Calculated properties

melt-quenched amorphous Nb0.67Hf0.23Pb0.1O2.235 / r2SCAN (remark: a learned potential made the glass) / ε(0) 20.907
Ba2In5P5 (Pnma, no. 62), (001) facet, top layer InP, then In and P, from the bulk band edges / HSE06 / surface ionisation energy 4.3 eV
Sr2Ni7 (R-3m, no. 166) / r2SCAN / ρ × λ (worst axis) 25.3 ×10⁻¹⁶ Ω m² / transport spin polarization 17 %
L21 Pd2TiIn / optB88-vdW / a 6.442 angstrom; vs measured: a = 6.365 Å
Pd6Sn2Si (P-62m, no. 189), (10-10) facet / RPBE / ΔE_O (RPBE) 1.40 eV / *CO adsorption energy ΔE from RPBE -0.85 eV / relative adsorption energy Ead(O) − Ead(CO) at the RPBE level 2.25 eV
Cs5PuO6 (C2/m) / r2SCAN / average electron effective mass 23.00 mₑ
TbFe2Al (P-3m1, no. 164) / r2SCAN / formation energy from the elements -0.2 eV atom⁻¹
Hf2TiPd2Ni2Sb4 (P1, no. 1), Cu substitutional on Ni (site 1 of 2), on 1 of 6 sublattice sites / r2SCAN / energy of substitution 0.8 eV
Sn2TeSe2 (Immm, no. 71) / r2SCAN+rVV10 / Re(ε) at 633 nm 10 / ε2 at 633 nm 17
half-Heusler TiNiSn (F-43m), at 300 K / r2SCAN / κL 18 W m-1 K-1 / κL (isotopically pure) 19 W m-1 K-1 / lattice thermal conductivity of a polycrystal with 100 nm grains 8.9 W m-1 K-1 / lattice contribution to the thermal diffusivity 7.9 mm²/s / volumetric heat capacity at constant volume 2.23 MJ/(m³ K) / anharmonic phonon linewidth as a percentage of phonon frequency (weighted by heat capacity) 0.57; vs measured: thermal conductivity = 9 W/(m K) (half-Heusler, 298 K, total, approximate)
Y2Co2Zn (Immm), (100) surface, 8.1 Å film / HSE06 / work function Φ 3.3 eV
InMoF6 (R-3, no. 148) / r2SCAN+U (remark: the magnetic order is undecided) / magnetic moment 0.4 μ_B/atom
Ag2Cu2TeO6 (C2/m), at 600 K / r2SCAN / a-axis lattice thermal conductivity 2.0 W m-1 K-1 / κL,b 3.5 W m-1 K-1 / κph ∥ c 3.0 W m-1 K-1
Rb3CuMn2Cl9 (C2/m, no. 12) / r2SCAN+U / average electron effective mass 0.79 mₑ
LaAu (Pnma, no. 62), (001) facet, film 11.8 angstroms in thickness / HSE06 / work function Φ 2.7 eV
Rb3TbEr2S6 (C2/m, no. 12) / r2SCAN+rVV10 / mean atomic volume 27 Å³/atom
Zr3CuZn2 (P4/mmm, no. 123) / PBEsol / stiffness matrix element C33 138.7 GPa / stiffness matrix element C44 52.69 GPa / Poisson's ratio (Hill) 0.380 / vL (polycrystal) 4.693 km s⁻¹ / polycrystalline transverse sound velocity 2.067 km s⁻¹ / Debye temperature derived from elastic moduli 267.6 K
magnesium pyrovanadate (C2/m, no. 12), (110) facet, film 5.0 angstroms in thickness / HISS / theoretical Eg 5.3 eV
Ba2NiTaO6 (Fm-3m) / r2SCAN+U / ε2^inter(0.5 eV) 18 / ε2^inter(0.75 eV) 9.1 / ε2^inter(1 eV) 4.4 / ε2^inter(1.25 eV) 3.1 / ε2^inter(1.5 eV) 1.9 / ε2^inter(2 eV) 0.26
niobium phosphide (P-6m2, no. 187) / r2SCAN / average QTAIM atomic volume of Nb 14.1 Å^3 / average QTAIM atomic volume of P 18.0 Å^3
strontium metaniobate (P-31m, no. 162), Nb 3d XPS peak, reference: niobium, in space group 229 / r2SCAN / core-level-to-VBM binding energy difference 204.57 eV / core-level shift 2.27 eV / initial-state component of the XPS chemical shift 0.35 eV / core-level shift due to final-state effects 1.92 eV
tetragonal Nb5Ge3, Ge 3d XPS peak, reference: germanium, in space group 227 / r2SCAN / binding energy below the Fermi energy 28.61 eV / core-level shift -0.75 eV / initial-state component of the XPS chemical shift -0.50 eV / core-level shift due to final-state effects -0.26 eV
CuAgSbO3 (Pc) / PBEsol (remark: doubtful) / unit-cell parameter b 5.901 angstrom / average distance from the Sb site to its 6 nearest neighbors 2.220 angstrom
Ba3BiRuIrO9 (Cc, no. 9) / r2SCAN / magnitude of the spin contribution to the ruthenium magnetic moment in the presence of SOC 1.19 μB / magnitude of the spin contribution to the iridium magnetic moment in the presence of SOC 0.06 μB
NbPdSe5 (Cmcm) / r2SCAN+rVV10 / mean atomic volume 23 Å³/atom
Y3SeS2 (Immm) / r2SCAN / rigidity modulus 44.9 GPa / E-modulus 116 GPa / Poisson ratio 0.29 / crystal density 5.15 g/cm3 / hydrostatic bulk modulus 93.8 GPa / A^U 2.8
Sc3MgPd2 (P4/mmm, no. 123) / r2SCAN / reflectivity at 450 nm 33 % / reflectivity at 550 nm 48 % / reflectivity at 633 nm 56 % / reflectivity at 650 nm 56 %
Zn2Ag2Al (I4/mmm, no. 139) / r2SCAN+SOC / mean atomic volume 16 Å³/atom
Mg4PtSi2 (R-3m), Al substituting for Pt, 1 in 4 / r2SCAN / DOS near EF (about ±0.4 eV) 0.275 states/eV per atom
La6Bi2Sb3Te (C2/m, no. 12) / r2SCAN+rVV10 / rigidity modulus 32.5 GPa / E-modulus 82.0 GPa / Poisson ratio 0.26 / crystal density 6.87 g/cm3 / hydrostatic bulk modulus 56.9 GPa / A^U 1.7
Rb3Nb5O14 (P31m, no. 157) / r2SCAN / dNN(Nb–O) 1.80 angstrom / dNN(Rb–O) 2.84 angstrom
lithium holmium tetraphosphate (C2/c, no. 15), T/K = 600 / r2SCAN / a-axis lattice thermal conductivity 1.8 W m-1 K-1 / κL,b 1.7 W m-1 K-1 / κph ∥ c 1.6 W m-1 K-1